compound & space group & case & theory & result & experimental value \\
\hline
YMgScSe$_{4}$ & Imma, orthorhombic & - & r2SCAN+rVV10 & shear modulus G 21.8 GPa; elastic modulus (E) 58.4 GPa; Poisson ratio 0.34; crystal density 4.29 g cm⁻³; bulk modulus 60.7 GPa; universal anisotropic index 0.72 & - \\
La$_{2}$CoAg & P2$_{1}$/m, monoclinic & (1 1 0)-oriented surface, 10.3 Å slab & LDA & workfunction 3.2 eV & - \\
FePt$_{3}$ & Pmmm, orthorhombic & - & r²SCAN & ΔH$_{f}$ -0.2 eV atom⁻¹ & FePt3 (Pm-3m): formation enthalpy = -82.6 kJ/mol \\
Ba2Cu2VF12 & P-1 & - & r2SCAN+U & absolute value of the nuclear quadrupole coupling constant of copper 108 MHz; maximum copper nuclear quadrupole resonance (NQR) frequency 61.0 MHz; EFG V$_{zz}$ (V) 6.88 ×10²¹ V/m²; EFG asymmetry parameter η at the V site 0.41; absolute value of the nuclear quadrupole coupling constant of vanadium 8.65 MHz; maximum vanadium nuclear quadrupole resonance (NQR) frequency 1.82 MHz & - \\
Pnma GdScO3(110) on P63mc ZnO(10-10) & - & - & r2SCAN+rVV10 & work of separation W$_{sep}$ 1.65 J m-2; smallest cross-interface atomic separation 1.96 Å; interfacial dipole shift -0.79 eV & - \\
Ni$_{3}$Cu & Cmmm, orthorhombic & - & r²SCAN & unscreened intraband plasma energy 6.55 eV; lowest bare plasma energy over all polarisations 6.28 eV; −ε′/ε″ (633 nm) 0.71; total solar absorptance of an opaque surface 28 %; visible light transmittance of a 10 nm film 25 %; bandwidth of hyperbolic dispersion 0.00 eV & - \\
La$_{6}$AsP$_{4}$ & Cmcm, orthorhombic & - & r2SCAN+rVV10 & energy above the hull (EAH) 2 meV atom⁻¹; cohesive energy of the solid 5.54 eV atom⁻¹; crystal density 5.39 g cm⁻³ & - \\
Y2AuSn3 & Fmmm & - & r²SCAN & unscreened intraband plasma energy 3.40 eV; lowest bare plasma energy over all polarisations 2.57 eV; lowest plasmon energy 13.02 eV; −ε′/ε″ (633 nm) 0.18; total solar absorptance of an opaque surface 41 %; visible light transmittance of a 10 nm film 22 % & - \\
Li4Au2CdAl & P-4m2 & - & r²SCAN & product of resistivity and electron mean free path along the least favourable axis 13.4 ×10⁻¹⁶ Ω m² & - \\
Ti2Ni-type Mg$_{2}$Pd & - & - & r²SCAN & ħω_ph at 50% of cumulative ρ(77 K) 12 meV & - \\
MgHg$_{2}$Zn$_{3}$Te$_{6}$ & P3m1, trigonal & (10$\bar{1}$0) in-plane biaxial strain of -2.4% & HSE06 & computed smallest direct gap 1.142 eV; hole effective mass m$_{h}$* harmonically averaged over directions 0.256 mₑ; total energy per atom referenced to zero strain 9.027 meV atom⁻¹; mean in-plane stress (negative in compression) -1.863 GPa & - \\
BiCl3 & P-31m & - & HSE06 & computed VBM–CBM gap 3.9 eV & - \\